- Ag7TaS6 (Pc): HSE06 hybrid DFT calculated direct gap Eg^dir 1.69 eV, calculated energy gap including spin-orbit interaction 1.68 eV, calculated lowest direct bandgap including spin-orbit interaction 1.69 eV
- rhombohedral Cs₄PbMg₃F₁₂ (R3̄m): r2SCAN meta-GGA calculated direct gap Eg^dir 6.27 eV, calculated energy gap including spin-orbit interaction 5.10 eV
- trigonal Sr₃Ga₃Ge₂TaO₁₄ (P321): HSE06 hybrid DFT calculated direct gap Eg^dir 5.45 eV, calculated energy gap including spin-orbit interaction 5.37 eV, calculated lowest direct bandgap including spin-orbit interaction 5.44 eV
- tetragonal Ba₂BiCu₃O₆ (P4/mmm): r²SCAN+U calculated direct gap Eg^dir 0.92 eV, calculated energy gap including spin-orbit interaction 0.64 eV
- beta-Na2S2 (P63/mmc): HSE06 hybrid DFT calculated direct gap Eg^dir 2.34 eV, calculated energy gap including spin-orbit interaction 2.31 eV
- GaNbF6 (R-3): GW (G₀W₀@r²SCAN) calculated direct gap Eg^dir 6.56 eV, Z factor at the valence band edge 0.80, Z(CBM) 0.79, calculated energy gap including spin-orbit interaction 6.53 eV, calculated lowest direct bandgap including spin-orbit interaction 6.53 eV
- monoclinic KGaCl₃ (P2₁/c): HSE06 hybrid DFT calculated direct gap Eg^dir 5.33 eV, calculated energy gap including spin-orbit interaction 5.26 eV
- trigonal ordered Mg₀.₅Zn₀.₅O (P3m1): HSE06 hybrid DFT calculated direct gap Eg^dir 3.54 eV, calculated energy gap including spin-orbit interaction 3.52 eV; vs measured: Mg0.5Zn0.5O (alloy): band gap = 4.5 eV (film); Mg0.5Zn0.5O (alloy, P63mc): band gap = 4.5 eV (film)